Calculated properties

Task: estimate the r²SCAN+rVV10 result for a neutral W vacancy defect in D022 Ni₃W (36-atom host supercell, W-rich regime).
Answer: E_f 1.47 eV

Task: estimate the r²SCAN result for perovskite-type YRh3B (space group Pm-3m).
Answer: net spin moment 0.11 μB per atom

Q: What does r²SCAN+rVV10 give for InScMgTe₃ (space group Cmcm)?
A: The second-order elastic constant C11 is 61.7 GPa, the second-order elastic constant C12 is 20.7 GPa, the second-order elastic constant C13 is 18.7 GPa, the second-order elastic constant C22 is 38.7 GPa, the second-order elastic constant C23 is 12.2 GPa and the second-order elastic constant C33 is 64.3 GPa.

Task: estimate the WC result for Zn₂SrBaSiGe (space group P3m1).
Answer: electronic density of states near the Fermi level (within about 0.2 eV) 0.220 states/eV per atom

Q: What does r²SCAN give for AlMn₆Si (space group P4/mmm)?
A: The nearest-neighbour bond length d(Mn–Al) is 2.61 Å, the shortest Mn–Mn bond length is 2.61 Å and the nearest-neighbour bond length d(Mn–Si) is 2.61 Å.

Q: What does r²SCAN give for In₅MnHf (space group P4/mmm)?
A: The hafnium 5d density of states at the Fermi energy per eV per hafnium atom is 0.66, the manganese 3d density of states at the Fermi energy per eV per manganese atom is 0.58, the indium 5s density of states at the Fermi energy per eV per indium atom is 0.052 and the indium 5p density of states at the Fermi energy per eV per indium atom is 0.17.

Q: What does r²SCAN+rVV10 give for C₁₀H₁₁N₃O (space group Cc)?
A: The compression modulus is 13 GPa.

Task: estimate the r²SCAN result for CuNi₃La₂As₄ (space group P4̄m2).
Answer: real part of the dielectric function at 633 nm 5.9 and ε″(633 nm) 15

Q: What does r²SCAN give for BaSiN2 (space group Pnma)?
A: The mh* along b is 0.40 mₑ, the hole mass parallel to the c-axis is 0.97 mₑ and the hole eff. mass (a direction) is 1.9 mₑ.

Q: What does r²SCAN give for IrRhCaAs₂ (space group I4̄m2)?
A: The calcium 3d density of states at the Fermi energy per eV per calcium atom is 0.32, the rhodium 4d density of states at the Fermi energy per eV per rhodium atom is 0.36, the iridium 5d density of states at the Fermi energy per eV per iridium atom is 0.36, the arsenic 4s density of states at the Fermi energy per eV per arsenic atom is 0.035 and the arsenic 4p density of states at the Fermi energy per eV per arsenic atom is 0.28.

Q: What does r²SCAN give for Na₂GeO₃ (sodium metagermanate) (space group Cm)?
A: The unit-cell edge length a is 6.210 Å, the cell parameter along the b axis is 10.85 Å and the unit-cell parameter c is 4.879 Å.

Task: estimate the r²SCAN result for Y6Co2Ir (space group C2/m).
Answer: DOS at the Fermi level 0.62 per eV per atom

Task: estimate the r²SCAN with HSE06 band edges result for Y on the As site in zircon-type yttrium orthoarsenate.
Answer: emission bandwidth at 300 K for electron capture by a center of charge -1 0.64 eV

Task: estimate the r²SCAN result for Zn₂SrO₃ (space group Immm).
Answer: lowest zone-center optical phonon frequency (negative if imaginary) 95.62 cm^-1, average electronic part of the relative permittivity 4.145 and long-wavelength refractive index n∞ averaged over polarisation directions 2.036

Q: What does GGA-PBEsol give for alpha-tellurium(IV) oxide?
A: The lowest zone-center optical phonon frequency (negative if imaginary) is 61.89 cm^-1, the average electronic part of the relative permittivity is 6.025, the long-wavelength refractive index n∞ averaged over polarisation directions is 2.454 and the linear birefringence (e-ray index minus o-ray index) is 0.168.
Experiment gives TeO2 (P41212) an electronic permittivity of 5.38 (alpha, tetragonal paratellurite, single crystal, along c, 300 K, FT-IR reflectance), a refractive index of 2.26 (at 633 nm) and a size of the birefringence of 0.16 (paratellurite, single crystal, at 589 nm).

Q: What does r²SCAN give for a ScCu₂Ga/6H-SiC(0001̄) Schottky junction?
A: The areal energy density of the interface is 0.93 J/m2.

Q: What does r²SCAN give for Bi6TaO12 (space group R-3)?
A: The average Bader charge of Bi is 1.99 e, the average Bader charge of Ta is 3.01 e and the average Bader charge of O is -1.24 e.

Task: estimate the r²SCAN and r²SCAN+rVV10 result for SnAu₂BaSeS₃ (space group P1).
Answer: refractive index with the optical electric field at polar angle 51° from the z-axis and azimuthal angle −32° from the x-axis 2.398, refractive index with the optical electric field at polar angle 89° from the z-axis and azimuthal angle 58° from the x-axis 2.539 and refractive index with the optical electric field at polar angle 39° from the z-axis and azimuthal angle 149° from the x-axis 2.744

Task: estimate the r²SCAN result for K4I2O9 (space group P63/mmc).
Answer: calculated Eg (direct) 2.83 eV and calculated band gap with SOC 2.84 eV

Q: What does HLE16 give for C₄H₄N₆S₂ (space group C2/c) (under an applied pressure of 2 GPa) (remark: doubtful)?
A: The average electron effective mass is 6.25 mₑ.

Task: estimate the GGA-PBE result for SbAs (antimony arsenide) (space group R3m).
Answer: formation energy per atom -0.01 eV per atom

Task: estimate the HSE06 result for CH₅N₅O₆PbS (space group P1̄).
Answer: calculated Eg (direct) 4.12 eV, calculated band gap with SOC 3.97 eV and calculated SOC-corrected minimum direct gap 4.10 eV

Task: estimate the r²SCAN+U+rVV10 result for MnTlLiI₄ (space group I4̄).
Answer: effective mass of electrons in the (001) plane 3.3 mₑ and electron effective mass along [001] 2.6 mₑ

Task: estimate the EAM (force field) result for CoNiPt2 (space group Pmmm) (Pmmm order with 50% unlike pairs).
Answer: energy difference ΔE with respect to the Pmmm arrangement having 17% dissimilar-atom pairs 0.271 meV atom⁻¹

Q: What does r²SCAN+rVV10 give for YSbS₃ (space group P2₁/m) (600 K)?
A: The phonon thermal conductivity is 1.9 W/(m K), the phonon thermal conductivity of the isotopically pure crystal is 1.9 W/(m K), the phonon thermal conductivity for a grain size of 100 nm is 1.5 W/(m K), the lattice component of thermal diffusivity is 1.1 mm²/s, the heat capacity at constant volume (Cv) is 1.77 MJ/(m³ K) and the heat-capacity-weighted anharmonic linewidth (% of frequency) is 4.1.

Task: estimate the r²SCAN result for InMg (space group Pmma) (remark: metallic, and in good metals electrons carry most of the heat).
Answer: B/G ratio 4.28, longitudinal sound velocity 3.43 km/s, shear wave velocity 1.45 km/s, average speed of sound 1.64 km/s, θ_Debye 172 K and κ_min 0.44 W/(m K)

Q: What does PBEsol+DMFT at 600 K with a fixed double counting, paramagnetic give for Ni₂VTi₃ (space group Fd3̄m) (double counting: fixed, bands: pbesol, kelvin: 600)?
A: The Eg (DMFT, paramagnetic) is 0.0 eV, the DMFT mass renormalization is 1.32, the coefficient of the T-linear electronic heat capacity per formula unit in DMFT is 24.9 mJ/(mol K²), the largest persistent on-site moment along one axis in the paramagnetic DMFT solution is 0.39 Bohr magnetons and the largest DMFT instantaneous local moment m_inst along the spin quantisation axis is 1.96 Bohr magnetons.

Q: What does r²SCAN shifted to the HSE06 gap give for Sr₂AtO₆H (space group P1)?
A: The photon energy at which the direct absorption coefficient reaches 1 μm⁻¹ is 3.08 eV, the calculated onset energy in excess of the band gap Eg is 0.18 eV, the photon energy at which the direct absorption coefficient reaches 10 μm⁻¹ is 3.56 eV, the direct absorption coefficient at 589 nm is 0.00 per μm and the photovoltaic efficiency limit of a 0.5 μm film from direct optical transitions is 3.6 %.

Task: estimate the r²SCAN+rVV10 with HSE06 band edges result for cubic CsAu(110) on a cubic GaSb(110) substrate.
Answer: hole barrier from CsAu into GaSb -1.23 eV and electron barrier from GaSb into CsAu -0.774 eV

Q: What does HSE06 + spin-orbit coupling give for electron carriers in ZnMg₃S₄ (space group P4̄3m)?
A: The Seebeck coefficient S at T = 300 K and doping concentration 1e+18 cm⁻³ is -318 uV/K, the Seebeck coefficient S at T = 300 K and doping concentration 1e+19 cm⁻³ is -139 uV/K and the Seebeck coefficient S at T = 300 K and doping concentration 1e+20 cm⁻³ is -37 uV/K.

Q: What does r²SCAN give for IrRhNiHf (space group Pmmm)?
A: The magnitude of ms(Ni) with SOC is 0.25 Bohr magnetons, the magnitude of ms(Rh) with SOC is 0.13 Bohr magnetons and the total spin magnetic moment with spin-orbit coupling is 0.37 μB per formula unit.

Q: What does r²SCAN+rVV10 give for NbCd₁₅Hg₈Se₁₆S₈ (space group P1) (remark: the magnetic order is undecided)?
A: The net spin moment is 0.04 μB per atom.